Computed values

Q: What does DFT (r2SCAN) give for Ge4 Mn1 Ni15 [P4/mmm, tetragonal]?
A: The partial DOS of Mn 3d states at EF per eV and Mn atom is 0.17, the partial DOS of Ni 3d states at EF per eV and Ni atom is 0.65, the partial DOS of Ge 4s states at EF per eV and Ge atom is 0.023 and the partial DOS of Ge 4p states at EF per eV and Ge atom is 0.12.

Task: estimate the PET-OMAD-S (machine-learned potential) result for S1 Se2 Te2 Zn5 [I-4m2, tetragonal].
Answer: C44 36.49 GPa, Hill-averaged Poisson ratio 0.299, polycrystalline P-wave velocity 4.189 km/s, polycrystalline transverse sound velocity 2.245 km/s and θD from elastic constants 259.4 K

Task: estimate the r²SCAN+rVV10 result for Ba4 Sn1 Te5 [I4/mmm, tetragonal].
Answer: CBM effective mass 0.24 m₀

Q: What does r²SCAN+U+rVV10 give for Cl6 Cs1 In1 Mn1 [P312, trigonal]?
A: The ΔEf is -1.69 eV/atom.

Task: estimate the DFT (r2SCAN) result for Au1 Pt1 Sb1 [C2/m, monoclinic].
Answer: Vzz at the Sb nucleus -4.69 ×10²¹ V/m², Sb quadrupolar asymmetry parameter ηQ 0.38, Sb quadrupolar coupling magnitude 61.6 MHz and highest NQR transition frequency for Sb 18.0 MHz

Q: What does DFT (r2SCAN) give for an electron trapped by its own lattice distortion in Ba8 In8 O19 [Cm, monoclinic] (remark: no self-trapped carrier was found)?
A: The polaron binding energy is 0.00 eV.

Q: What does r²SCAN+D3 give for 1T-VSe2 [P-3m1]?
A: The a is 3.400 Å and the lattice parameter c is 6.085 Å.
In experiments on it, a = 3.358, c = 6.101 Å (1T polytype, 300 K, powder X-ray diffraction).

Task: estimate the DFT (r2SCAN) result for Ag2 Ge1 S4 Sn1 [Pmn21, orthorhombic].
Answer: rms vibrational amplitude of Ge in the a direction at 298 K 0.098 Å, u_rms(Ge) along b at 298 K 0.119 Å, rms displacement of Ge along c at 298 K 0.122 Å, rms vibrational amplitude of S in the a direction at 298 K 0.121 Å, u_rms(S) along b at 298 K 0.133 Å and rms displacement of S along c at 298 K 0.141 Å

Q: What does r²SCAN+U give for Ca1 Ge2 Mn1 O7 [C2, monoclinic]?
A: The occupation n_2p per O atom is 5.0 and the centre of gravity of the occupied O 2p states with respect to the top of the valence band is -2.41 eV.

Q: What does DFT (r2SCAN) give for SrCdB2O5 [C2/c]?
A: The distance between the nearest boron and oxygen atoms is 1.35 Å, the distance between the nearest cadmium and oxygen atoms is 2.25 Å and the distance between the nearest strontium and oxygen atoms is 2.50 Å.

Task: estimate the r²SCAN+rVV10, averaged at 300 K result for Bi2 Ge2 S5 [P-3m1, trigonal].
Answer: mean hole effective mass mh* 0.49 m₀

Q: What does SCAN+rVV10 give for Ga1 In1 P2 [Cmmm, orthorhombic] (3 + 3 superlattice)?
A: The hole effective mass (harmonic mean over directions) is 0.263 m₀.

Q: What does r²SCAN on a learned potential's paths give for Ag vacancy diffusion in tetragonal AgInS2 (ion charge: 1, path: the easiest)?
A: The barrier height for migration is 0.56 eV.

Task: estimate the DFT (r2SCAN) result for In1 Ta7 [Cmmm, orthorhombic].
Answer: occupation n_5d per Ta atom 4.0, occupied Ta 5d band center relative to the Fermi level -1.94 eV, occupation n_5s per In atom 1.1, occupied In 5s band center relative to the Fermi level -6.63 eV, occupation n_5p per In atom 2.5 and occupied In 5p band center relative to the Fermi level -2.98 eV

Task: estimate the PBEsol+D3(BJ) result for Al1 In1 N2 [R-3m, rhombohedral] (at 3 GPa).
Answer: calculated min. direct gap 2.520 eV
As measured, Al0.5In0.5N (alloy, wurtzite, P63mc) has an optical gap of 2.56 eV (film, sputtered on sapphire, degenerate n-type 10^20-10^21 cm-3, Burstein-Moss shifted).

Task: estimate the DFT (r2SCAN) result for cubic perovskite SrFeO3.
Answer: magnon bandwidth 280 meV